First-principles data

Task: estimate the PBEsol result for Zr6Sn2O (space group Fm-3m).
Answer: lowest optical phonon at the zone centre (negative if imaginary) 43.43 cm⁻¹

Task: estimate the PBEsol result for Sm4SbSe3 (space group I4/mmm).
Answer: net moment 2.87 μB/atom

Task: estimate the HSE06 result for rutile-type zinc difluoride.
Answer: theoretical band gap 6.11 eV
Experiment gives it a band gap of 7.0 eV.

Q: What does r2SCAN+rVV10 give for BaYbCdP2 (space group Cmc2_1)?
A: The absorption of a small sphere in water (400 to 700 nm) is 6.7 μm²/μm³ and the absorption of a small sphere in water (700 to 1350 nm) is 3.2 μm²/μm³.

Task: estimate the HSE06 result for N substituting for O complexed with F substituting for O in m-zirconium oxide.
Answer: metastable transition level above valence band (+1/0) 1.35 eV and metastable transition level below conduction band (+1/0) 3.86 eV

Q: What does r2SCAN give for TlCeF5 (space group Immm)?
A: The r2SCAN gap without the coupling is 1.86 eV.

Q: What does r2SCAN give for Li3Sm2TmSe6 (space group C2/m)?
A: The volume is 23.6 Å³/atom.

Q: What does LDA give for black phosphorus (P)?
A: The volume is 17.7 Å³/atom.
Experimentally, it has a volume of 19.03 Å³/atom (293 K, diffraction).

Task: estimate the r2SCAN result for MgSc2O4 (space group Fd-3m) (calculated at 300 K).
Answer: median free path (heat carriers) 110 nm, median speed (heat carriers) 4.6 km/s and median lifetime (heat carriers) 23 ps

Task: estimate the r2SCAN with spin–orbit coupling result for electrons in TlHgAsS3 (space group Cmce).
Answer: Seebeck coefficient at 600 K (doping 1e+18 per cm³) -529 μV/K, Seebeck coefficient at 600 K (doping 1e+19 per cm³) -333 μV/K and Seebeck coefficient at 600 K (doping 1e+20 per cm³) -161 μV/K

Q: What does r2SCAN give for a NbH2 contact to 4H-SiC(000-1)?
A: The interface energy is 1.26 J/m².

Task: estimate the r2SCAN with HSE06 band edges result for interstitial F in Zr(PO4)F (space group C2/c) (in the growth that favours it most).
Answer: formation energy with Fermi level at valence band top (charge 0) 2.54 eV and formation energy with Fermi level at valence band top (charge -1) 3.48 eV

Q: What does PET-OMat-S (machine-learned potential) give for Ru8Si (space group I4/mmm) (-2.4% uniaxial strain parallel to [110])?
A: The energy relative to the unstrained cell is 6.364 meV/atom and the uniaxial stress, positive in tension is -6.080 GPa.

Task: estimate the r2SCAN with HSE06 band edges result for C substituting for O in SbP5O14 (space group Pnma) (8d site (0.12, 0.5, 0.68)).
Answer: unpaired electrons (charge +2) 0.00, unpaired electrons (charge +1) 1, unpaired electrons (charge 0) 0.00, unpaired electrons (charge -1) 1 and unpaired electrons (charge -2) 0.00

Task: estimate the r2SCAN result for Ti2MnIr2AgAl2 (space group P-4m2).
Answer: elastic constant (C11) 350 GPa, elastic constant (C12) 112 GPa, elastic constant (C13) 157 GPa, elastic constant (C33) 291 GPa, elastic constant (C44) 125 GPa and elastic constant (C66) 86.2 GPa

Q: What does r2SCAN+U give for SnNbMoO6 (space group P4_2nm)?
A: The Curie Weiss temperature is -51 K.

Q: What does r2SCAN give for iron monophosphide (FeP) (space group C2/m)?
A: The bulk modulus is 213 GPa.
In experiments on FeP (MnP-type orthorhombic, Pnma), the bulk modulus is 205 GPa (high-pressure diffraction).

Q: What does r2SCAN give for SrGaGe (space group P63/mmc)?
A: The resistivity rise at 300 K is 0.35 % per K, the resistivity at 77 K is 21 μΩ cm, the resistivity of 8nm wire along best of three axes at 300 K is 90 μΩ cm, the current weighted mean free path at 300 K is 3.0 nm, the Drude lifetime at 300 K is 5.7 fs and the electronic thermal conductivity by Wiedemann Franz at 300 K is 7.0 W/(m K).

Task: estimate the HSE06 result for Cu2Ti3Sb(PO4)6 (space group R3).
Answer: sizes of the largest moments within atomic spheres (Ti) 0.70 μB

Task: estimate the HSE06 result for Y substituting for Hf in ordered Hf0.5Zr0.5O2 (space group Pc) (long-range-ordered alloy) (remark: the host may rearrange around Y_Hf(+1); shallow levels aren't counted).
Answer: highest stable charge 1 e

Q: What does r2SCAN give for a Si vacancy defect complexed with S substituting for C in 4H-silicon carbide (space group P6_3mc) (remark: S_C–v_Si can rearrange into a lower defect; v_Si can rearrange into a lower defect)?
A: The binding energy (positive if they attract) (S_C(+2) + v_Si(-1) → S_C–v_Si(+1)) is 3.41 eV, the binding energy (positive if they attract) (S_C(+2) + v_Si(-2) → S_C–v_Si(0)) is 4.52 eV, the binding energy (positive if they attract) (S_C(+1) + v_Si(-2) → S_C–v_Si(-1)) is 5.11 eV and the binding energy (positive if they attract) (S_C(+1) + v_Si(-3) → S_C–v_Si(-2)) is 5.54 eV.

Task: estimate the r2SCAN shifted to the HSE06 gap result for bodieite (Bi2(SO4)(TeO3)2).
Answer: onset of direct absorption at 1 per μm 5.05 eV, theoretical onset above band gap 0.11 eV, onset of direct absorption at 10 per μm 5.18 eV, direct absorption at 589 nm 0.00 per μm and efficiency of an ideal solar cell 0.5 μm thick by direct absorption 0.0 %

Q: What does r2SCAN give for Zr2VAu (space group P4/mmm)?
A: The volume is 19.4 Å³/atom.

Q: What does HSE06 give for lammerite (cupric arsenate) (space group P2_1/c)?
A: The theoretical least direct gap is 3.90 eV.